ordered Sn0.25Ge0.25Si0.5O2 (space group No. 6) by PBEsol => volume 9.3 Å^3/atom
VFeB (space group No. 63) by r2SCAN => volumetric mass density 6.58 g/cc, energy above the lowest-energy combination of other phases 50 meV/atom, cohesive energy Ec 5.74 eV per atom, D(EF) 0.42 per eV per atom
Ba7NiGe (space group No. 187) by r2SCAN => computed electronic band gap 0.00 eV
alpha-Zr (space group No. 194), +1.2% [11-20] uniaxial strain by PW91 => volume 23.4 Å^3/atom [experiment: unstrained Zr (P63/mmc): volume 23.28 Å³/atom (diffraction)]
WO3 (space group No. 183) by PBE => computed electronic band gap 2.42 eV [experiment: WO3 (P21/c): band gap 2.7 eV]
Fr2TlLuCl6 (space group No. 225) by HSEsol => volume 35.1 Å^3/atom
YRu2Si2 (space group I4/mmm), La substituting for Y, 1 in 5 by WC => DOS near EF (about ±0.4 eV) 0.500 states/eV per atom
BiSbTe3 (space group No. 10), isolated sheet, layer number N = 1 by PBE+D3(BJ) => cleaving energy 0.44 J/m²
IrTe6Br3 (space group R-3c) by HISS => computed HISS band gap 1.91 eV, computed excess of the smallest direct bandgap over the fundamental bandgap at the HISS level 0.13 eV
LaBiSb4 (space group No. 11), compare: mixture by PBEsol against the same mixture => PBEsol energy relative to the mixture of competing phases 23 meV/atom
SrMg2Sb2 (space group No. 164) by PBEsol (remark: without LO-TO splitting) => top zone-centre optical mode 238 cm⁻¹
Cs2LaNpO6 (space group No. 225) by r2SCAN => volumetric mass density 6.80 g/cc, energy above the lowest-energy combination of other phases 37 meV/atom, cohesive energy Ec 5.47 eV per atom
half-Heusler ScPdSb (space group No. 216) by PBEsol => formation energy -1.07 eV per atom
Ba3O2Te (space group No. 71) by PBEsol, harmonic => PBEsol frequency of the lowest zone-center optical mode (imaginary given as negative) 46 cm⁻¹, PBEsol maximum zone-center phonon frequency without the nonanalytic term 345 cm⁻¹, lowest phonon frequency at cell-doubling q-points (PBEsol, negative if imaginary) 28 cm⁻¹, largest imaginary phonon frequency from PBEsol (shown as negative, 0 if none) 0 cm⁻¹, ω_max (PBEsol phonons) 394 cm⁻¹, mean vibrational frequency calculated with the PBEsol functional 141 cm⁻¹
RuCu (space group No. 187) by PBEsol+SOC => volume 12.6 Å^3/atom
NiTeO4 (space group No. 30) by a study of an altermagnet's splitting in HSE06 (with r2SCAN+U's k-mesh correction) => mean AM spin splitting at the HSE06 level 0.031 eV
Cd5(BO3)3Cl (space group No. 8) by r2SCAN => net magnetization 0.00 μB/atom
LiInSn2Se4 (space group C2/m) by r2SCAN+rVV10 => volume 24.6 Å^3/atom
akimotoite (MgSiO3) by HSE06 => formation energy -2.83 eV per atom [experiment: formation enthalpy -1486.6 kJ/mol, or -3.0815 eV/atom (ilmenite, 298.15 K)]
Hf3ZrO8 (space group Amm2), +1% uniaxial strain along [001] by PBEsol => mean clamped-ion dielectric constant 5.229, long-wavelength refractive index n∞ averaged over polarisation directions 2.287
LiCaC2N (space group No. 8) by r2SCAN+rVV10 => volume 12.3 Å^3/atom
Ba3Ag2Ge2Te (space group R-3m) by r2SCAN => formation energy -0.84 eV per atom
RuTe2 (space group P21/m) by r2SCAN+rVV10 => volumetric mass density 8.10 g/cc, cohesive energy Ec 4.16 eV per atom, D(EF) 0.28 per eV per atom [experiment: RuTe2 (pyrite, Pa-3): density 9.066 g/cm³]
Cs4I3Cl (space group Im-3m) by PBE (remark: doubtful: the cell and its end members may not have kept one structure) => ΔE_mix vs. Pm-3m CsCl and Pm-3m CsI 33.08 meV/atom
VW2NbS8 (space group No. 156), neutral vacancy on the S sublattice (site 1 of 8), calculated in a cell of 36 atoms by PBE+D3(BJ) => DOS near EF (about ±0.4 eV) 0.329 states/eV per atom, DOS spin polarization near EF -13.18 %, M_tot per cell 2.595 μ_B, highest spin moment of any atom 0.785 μ_B
Li2MgPb5 (space group No. 12) by r2SCAN => volume 26.8 Å^3/atom
TiNiSb (space group F-43m), double counting: fixed, kelvin: 600 by PBEsol+DMFT at 600 K with a fixed double counting, paramagnetic => Eg (DMFT, paramagnetic) 0.0 eV, mass enhancement m*/m from DFT+DMFT 1.3, DMFT Sommerfeld coefficient Cel/T per formula unit 8.9 mJ/(mol K²), largest long-lived local moment along one axis in paramagnetic DMFT 0.3 μ_B, largest DMFT instantaneous local moment m_inst along the spin quantisation axis 1.68 μ_B
SmMnCoSiC (space group No. 36) by PBEsol+DMFT at 600 K with a fixed double counting (remark: 4f levels left out) => relative DMFT spectral weight of the magnetic ions at the poorer gap edge (taken as 0 for no gap or a gap set by a wide band) 0.0 %
K2ZnSn2Se6 (space group No. 130) by r2SCAN+rVV10 => volume 29.5 Å^3/atom [experiment: volume 29.55 Å³/atom (293 K, diffraction)]
CsNb2HO5 (space group No. 44), spin polarisation off by r2SCAN => volumetric mass density 4.57 g/cc, cohesive energy Ec 5.76 eV per atom
Na5LiSi2O7 (space group No. 1) by r2SCAN => net magnetization 0.00 μB/atom
LiLuSe2 (space group R-3m) by r2SCAN+rVV10 => volumetric mass density 6.48 g/cc, energy above the lowest-energy combination of other phases -69 meV/atom, cohesive energy Ec 4.81 eV per atom